Compound; Space group; Method; Result; experiment
LaTiOsO6; P2/c, #13; r2SCAN meta-GGA; volume per atom 13.4 A^3/atom; -
ordered Sn0.4Si0.6; Cm, #8; GFN1-xTB (tight binding); volume per atom 25.8 A^3/atom; -
Sr2BeTiO5; Imma, #74; HSE06 hybrid DFT; computed bandgap energy 3.08 eV; -
beta-beryllium monoxide; -; DFT (PBEsol); "elastic stiffness coefficient c33 461.9 GPa; elastic stiffness coefficient c44 129.0 GPa; ν (Hill average) 0.243; aggregate compressional wave velocity V_P 11.39 km/s; transverse sound velocity v_t of the polycrystalline aggregate 6.638 km/s; Debye temperature from elastic constants 1138 K"; "BeO (P63mc): Poisson's ratio 0.201 (isotropic average of measured elastic constants), longitudinal speed of sound 11.5 km/s (ceramic, Thermalox grade, sample density 2.84 g/cm3), Debye temperature 1173 K (approximate); BeO (bromellite, P63mc): transverse speed of sound 7.345 km/s (polycrystal, 298 K, ultrasonic interferometry)"